Calculated properties

Task: estimate the optB88-vdW result for SnGe2Si5 (space group R3m) (remark: doubtful: it includes the strain energy of another functional's geometry).
Answer: formation energy 0.10 eV per atom

Task: estimate the rev-vdW-DF2 result for Tb2OI2 (space group R-3m).
Answer: formation energy -1.90 eV per atom

Q: What does r²SCAN give for GaScO2 (space group P-1)?
A: The formation energy is -2.76 eV per atom.

Q: What does r²SCAN give for Sr2TaNb4O9 (space group P4/mmm)?
A: The formation energy is -2.82 eV per atom.

Task: estimate the PET-OMat-S (machine-learned potential) result for Mo2W2SiGe7 (space group I4mm).
Answer: formation energy -0.06 eV per atom

Task: estimate the vdW-DF-C09 result for CsScTe2 (space group R3m) (remark: doubtful: it includes the strain energy of another functional's geometry).
Answer: formation energy -1.37 eV per atom

Q: What does r2SCANh give for double perovskite WCaSr2O6 (space group P21/c)?
A: The formation energy is -3.04 eV per atom.

Q: What does r²SCAN give for IrPd2S2 (space group Ibam)?
A: The formation energy is -0.20 eV per atom.

Q: What does r²SCAN give for Sr3Zr2TiB6O18 (space group P-1)?
A: The formation energy is -3.13 eV per atom.

Q: What does r²SCAN give for PtPd2Rh2 (space group Cmcm)?
A: The formation energy is 0.00 eV per atom.

Task: estimate the r²SCAN result for Cr2CaAs2 (space group I4/mmm).
Answer: formation energy -0.65 eV per atom

Q: What does r²SCAN give for ZrSc3N4 (space group Cmmm)?
A: The formation energy is -2.16 eV per atom.

Task: estimate the r²SCAN result for InPd2RhSc4 (space group R-3m).
Answer: formation energy -0.83 eV per atom

Q: What does GGA-PBEsol give for SnPb2SrO (space group P4/mmm)?
A: The formation energy is -0.84 eV per atom.

Q: What does r²SCAN give for SnCu4As4P6 (space group R3m)?
A: The formation energy is -0.05 eV per atom.

Q: What does r2SCAN-L give for Bi2ScLi3 (space group P-3m1) (remark: doubtful: it includes the strain energy of another functional's geometry)?
A: The formation energy is -0.63 eV per atom.

Q: What does PET-OMAD-S (machine-learned potential) give for AlY4As5 (space group I4/m)?
A: The formation energy is -1.23 eV per atom.

Task: estimate the r²SCAN result for NiTbGeH2 (space group P63/mmc).
Answer: formation energy -0.68 eV per atom

Task: estimate the r²SCAN result for AlAu3Cu (space group Cmcm).
Answer: formation energy -0.23 eV per atom

Q: What does MS2 give for calcite-type FeCO3?
A: The formation energy is -1.31 eV per atom.
In the lab, it shows a formation enthalpy of -740.6 kJ/mol (298 K).

Task: estimate the r²SCAN result for Ga2Pd8As (space group C2/m).
Answer: formation energy -0.48 eV per atom

Q: What does r²SCAN give for Al6Cu5Mn (space group Immm)?
A: The formation energy is -0.22 eV per atom.

Task: estimate the HSE result for ThCs2I6 (space group Fm-3m).
Answer: formation energy -1.68 eV per atom

Task: estimate the r2SCAN+rVV10 result for SnK3As3 (space group Cm).
Answer: formation energy -0.51 eV per atom

Q: What does r2SCAN+rVV10 give for SbOF3 (space group P21/c)?
A: The formation energy is -2.12 eV per atom.

Task: estimate the MACE-MPA-0 (a learned potential that was trained on PBE), at its own relaxed structure and not DFT's result for Ni3Ti-type Pd3Hf.
Answer: formation energy -0.87 eV per atom
As measured, it has a formation enthalpy of -0.9172 eV/atom (powder, direct synthesis calorimetry).

Task: estimate the r²SCAN result for Zr2Mo2C3 (space group C2/m).
Answer: formation energy -0.62 eV per atom

Q: What does r²SCAN give for Pd4MgY (space group F-43m)?
A: The formation energy is -0.70 eV per atom.

Q: What does GGA-PBEsol give for MoHfC2 (space group P63/mmc)?
A: The formation energy is -0.64 eV per atom.

Q: What does r²SCAN give for Ir3O5 (space group Pmmm)?
A: The formation energy is -0.48 eV per atom.

Task: estimate the r²SCAN result for NiErSi3 (space group Cmmm).
Answer: formation energy -0.71 eV per atom

Task: estimate the r²SCAN result for double perovskite IrLa2NaO6.
Answer: formation energy -2.51 eV per atom